We ran r2SCAN, quasi-harmonic to first order, at constant pressure, with the electrons' part, if any on Hf₈In₄N₅ (R-3m, no. 166) and found that its Cp(300 K) from r2SCAN is 379 J/(mol K). When Sc₂TiZnN (P4/mmm, no. 123) is calculated with PBEsol+DMFT, the electronic heat capacity coefficient is 6.375 mJ/(mol K²). When AlN (Pbam, no. 55) is calculated with a learned potential, harmonic, on a structure that the potential relaxed and DFT didn't, the ω_upper/ω_lower of the lowest phonon gap (MLIP, 1 if none) is 1, the MLIP zero-point energy E_ZPE is 99.6 meV/atom and the vibrational entropy at 298 K from a machine-learning potential is 19.6 J/(mol K). In the lab, AlN (P63mc) shows a standard entropy of 20.2 J/(mol K) (298.15 K, evaluated compilation). When Zn-doped Cu₁₀Sn₃ (Zn on 1/6 Sn sites) is calculated with r2SCAN, the volumetric change from elements to compound is -7.36 %, the enthalpy of formation from the elements is -0.00525 eV/atom and the E_hull (compound itself excluded from the hull) is 0.023 eV/atom. We ran r2SCAN on alumotantite (AlTaO₄) and found that its constant-volume heat capacity at 50 K is 9.0 J/(mol K), its constant-volume heat capacity at 100 K is 30.0 J/(mol K), its constant-volume heat capacity at 200 K is 75.6 J/(mol K), its constant-volume heat capacity at 298 K is 103.8 J/(mol K), its constant-volume heat capacity at 600 K is 135.0 J/(mol K) and its constant-volume heat capacity at 1000 K is 144.0 J/(mol K). Measurements on AlTaO4 (C2/m) find a heat capacity of 97.08 J/(mol K) (polycrystal, 273 K, DSC). We ran PBEsol+DMFT on CoNiZnGe(110) (F-43m, no. 216) (4.0 Å film) and found that its electronic heat capacity coefficient is 14.580 mJ/(mol K²). When Co₂Sn₂Ge (P-3m1, no. 164) is calculated with PET-MAD, harmonic, at constant volume, on a structure that the potential relaxed and DFT didn't, the MLIP harmonic CV(298 K) is 117.0 J/(mol K). When V₄AgTe₈ (F-43m, no. 216) is calculated with PBEsol+DMFT, the electronic heat capacity coefficient is 125.51 mJ/(mol K²). When ullmannite-type IrBiS is calculated with PET-OMAD-S (machine-learned potential), the lowest optical phonon frequency at Γ (imaginary shown as negative) is 77.18 cm^-1, the αV/3 (300 K) is 8.323 10⁻⁶/K, the mode-averaged Grüneisen parameter at room temperature is 1.754, the constant-pressure heat capacity at room temperature is 69.84 J/(mol K) and the entropy at 298.15 K is 95.43 J/(mol K). When Ta₅Ru(110) (P4/mmm, no. 123) (4.5 Å film) is calculated with PBEsol+DMFT, the electronic heat capacity coefficient is 15.432 mJ/(mol K²). We ran r2SCAN+rVV10 on NaTa₂Te₄ (C2/m, no. 12) and found that its convex hull distance ΔE_hull is 0.0 meV/atom, its cohesion energy is 4.55 eV per atom, its total DOS at the Fermi energy is 0.37 per eV per atom, its bare Sommerfeld coefficient is 6.16 mJ/(mol K²), its calculated density is 7.92 g/cm^3 and its ΔEf with SOC is -0.576 eV per atom. We ran r2SCAN on Ta₃Ir₄Ga (Pmmm, no. 47) and found that its convex hull distance ΔE_hull is 70 meV/atom, its cohesion energy is 7.49 eV per atom, its total DOS at the Fermi energy is 0.60 per eV per atom, its bare Sommerfeld coefficient is 11.28 mJ/(mol K²), its calculated density is 18.54 g/cm^3 and its ΔEf with SOC is -0.592 eV per atom. When YAuSb₂ (P4/nmm, no. 129) is calculated with r2SCAN, the convex hull distance ΔE_hull is 65 meV/atom, the cohesion energy is 3.87 eV per atom, the total DOS at the Fermi energy is 0.31 per eV per atom, the bare Sommerfeld coefficient is 2.88 mJ/(mol K²), the calculated density is 9.07 g/cm^3 and the ΔEf with SOC is -0.713 eV per atom. We ran PBEsol+DMFT on TiCl₂I (Cmcm, no. 63) and found that its electronic heat capacity coefficient is 16.096 mJ/(mol K²). When PdTe (Cmcm, no. 63) is calculated with PBEsol+DMFT, the electronic heat capacity coefficient is 2.448 mJ/(mol K²). In experiments on PdTe (P63/mmc), the Sommerfeld coefficient is 6.3 mJ/(mol K²) (below 10 K, from the heat capacity, on a polycrystal). When Sr2In3Al (P3m1) is calculated with r2SCAN, the convex hull distance ΔE_hull is 16 meV/atom, the cohesion energy is 2.92 eV per atom, the total DOS at the Fermi energy is 0.10 per eV per atom, the bare Sommerfeld coefficient is 1.44 mJ/(mol K²) and the calculated density is 5.28 g/cm^3.